Simulation summary

Pt3Ce7 in P63mc was studied in r²SCAN, where its formation energy equals -0.74 eV/atom. IrRhSr6 in Amm2 was studied in r2SCAN+rVV10, where its nearest neighbours (Sr–Ir) equals 2.99 Å and its nearest neighbours (Sr–Rh) equals 3.00 Å. Al4Ga2P3Sb3 in P-4m2 was studied in AM05, where its theoretical band gap equals 0.44 eV. Within r2SCAN+U, NpEuO4 in R-3m is found to have an interband ε2 (0.5 eV) of 0.15, an interband ε2 (0.75 eV) of 0.47, an interband ε2 (1 eV) of 0.94, an interband ε2 (1.25 eV) of 0.86, an interband ε2 (1.5 eV) of 0.44 and an interband ε2 (2 eV) of 2.4. Within BEEF-vdW, Pb3SrSe4 in Cmmm is found to have a volume of 31.2 Å³/atom. Sr_K in K3SeO4F in I4/mcm (8h site at (0.19, 0.69, 0), under the most favorable growth conditions for the defect) was studied in r2SCAN with HSE06 band edges, where its formation energy with Fermi level at valence band top (charge +1) equals -3.33 eV and its formation energy with Fermi level at valence band top (charge -1) equals 6.70 eV. Within DD-PBE0, zirconium titanate in C2 (ε_biax = -3% in the (001) plane) is found to have a theoretical smallest direct gap of 4.510 eV. In the lab, unstrained ZrTiO4 (alloy, Pbcn) shows a band gap of 3.65 eV (diffuse reflectance at room temperature). Within r²SCAN, Bi2Ir in C2/m is found to have a theoretical band gap of 0.00 eV. In experiments on Bi2Ir (monoclinic, P21/c), the band gap is 0 eV (a metal, no gap). platinum diarsenide in Pa-3 was studied in PBE0, where its Debye temperature equals 398 K. Experimentally, it has a Debye temperature of 325 K (approximate). Within r²SCAN, Pd2NiCa8 in Cm is found to have an electrons per atom (filled shells, Ni 3d) of 9.2, a band centre from the Fermi level (filled shells, Ni 3d) of -1.34 eV, an electrons per atom (filled shells, Pd 4d) of 9.7 and a band centre from the Fermi level (filled shells, Pd 4d) of -3.00 eV. The (010) surface of CsSeCN in Pnma (ending in CsSeCN over CsSeCN) was studied in r2SCAN+rVV10, where its theoretical gap at face equals 4.22 eV. Within r²SCAN, Rb2Se2O7 in C2/c is found to have a distance to the next valence band of 0.00 eV. Within r²SCAN, Cu3SiO4 in I-42m is found to have a theoretical whole band gap of the insulating spin of 0.54 eV. beta-platinum(IV) oxide was studied in r²SCAN, where its shear modulus equals 99 GPa and its Young's modulus equals 261 GPa. Within r²SCAN, alpha-PtZr is found to have a unscreened plasma energy of free electrons of 3.98 eV, a least unscreened plasma energy over polarisations of 3.37 eV, a lowest plasmon of 13.78 eV, a plasmonic quality −ε1/ε2 at 633 nm of 0.09, a sunlight absorbed by an opaque piece of 43 % and a daylight through a 10 nm film of 28 %. WIn2O4 in P-3m1 was studied in HSE, where its formation energy equals -1.50 eV/atom. Within r2SCAN + spin-orbit coupling, YNi3 in R-3m is found to have a spin magnetisation of 0.14 T. When it is measured, the saturation moment per atom is 0.04 μB. P-type conduction in AlYbLiF6 in P-31c was studied in HSE06 + spin-orbit coupling (remark: The holes are so heavy that they may hop rather than move in bands, which the calculation assumes), where its Seebeck coefficient at 300 K (doping 1e+18 per cm³) equals 931 μV/K, its Seebeck coefficient at 300 K (doping 1e+19 per cm³) equals 732 μV/K and its Seebeck coefficient at 300 K (doping 1e+20 per cm³) equals 534 μV/K. HfNiNa2O4 in P2/m was studied in r2SCAN+U, where its sizes of spin moments (with spin-orbit coupling, Ni) equals 1.69 μB. Within r2SCAN+rVV10 with HSE06 band edges, the P4/nmm SrTiN2 (001)/F-43m InP (100) heterointerface is found to have a valence offset (film less substrate) of 0.93 eV and a conduction offset (film less substrate) of 1.47 eV. Within MS0, Pd_Sn in stannite-type copper zinc tin sulfide (1 out of 4) is found to have a theoretical gap between filled and empty levels of 0.000 eV. Within r²SCAN, ZnIn3Sn in P21/c is found to have a states at Fermi level with spin-orbit coupling of 0.40 per eV per atom. Within r2SCAN+U, MgNi2(PO4)2 in C2/c is found to have a nearest neighbours (P–O) of 1.53 Å, a nearest neighbours (Ni–O) of 1.95 Å and a nearest neighbours (Mg–O) of 2.06 Å. Fe substituting for Co in CoSnF6 in R-3 (1 in 4) was studied in PBEsol+DMFT, where its largest lasting moment of a d shell in the paramagnet equals 3.908 μB and its largest instantaneous moment of a d shell equals 3.920 μB. Within r2SCAN+rVV10, C2H7O8P2Yb in P-1 is found to have a sizes of spin moments (with spin-orbit coupling, Yb) of 0.87 μB and a net spin moment (with spin-orbit coupling) of 0.92 μB per formula unit. VMg2O3 in Immm (at T = 300 K) was studied in r2SCAN+U, where its frequency below which heat is carried in 100 nm grains (50%) equals 202 cm-1 and its frequency below which heat is carried in 100 nm grains (90%) equals 366 cm-1. WZrSrO6 in P-31c was studied in r²SCAN, where its mean longitudinal polar phonon equals 68 meV. Cs2IrOCl5 in Cmcm was studied in r²SCAN, where its density equals 4.17 g/cm³ and its cohesive energy equals 3.40 eV/atom. ZnFeF5·2H2O in Imma was studied in r2SCAN+U, where its shear modulus equals 31.9 GPa, its Young's modulus equals 81.9 GPa, its Poisson ratio equals 0.28, its density equals 3.21 g/cm³, its hydrostatic bulk modulus equals 59.7 GPa and its universal anisotropy index equals 0.40. Within r2SCAN+rVV10, P6/mmm CoSn (10-10) on top of R-3m Ba3V2O8 (0001), coincidence cell 2 is found to have a shortest distance across of 2.27 Å and an interface dipole of 2.61 eV. Within r²SCAN, a dilute Sr solute in B20 MnSi in P213 (remark: it replaces Mn) is found to have a heat of solution at saturation of 6.28 eV and a change of volume of 20.3 Å³ per solute atom. Rh4Ca2Sb3As in P-4m2 was studied in r²SCAN, where its reflectance (450 nm) equals 37 %, its reflectance (550 nm) equals 47 %, its reflectance (633 nm) equals 52 % and its reflectance (650 nm) equals 55 %.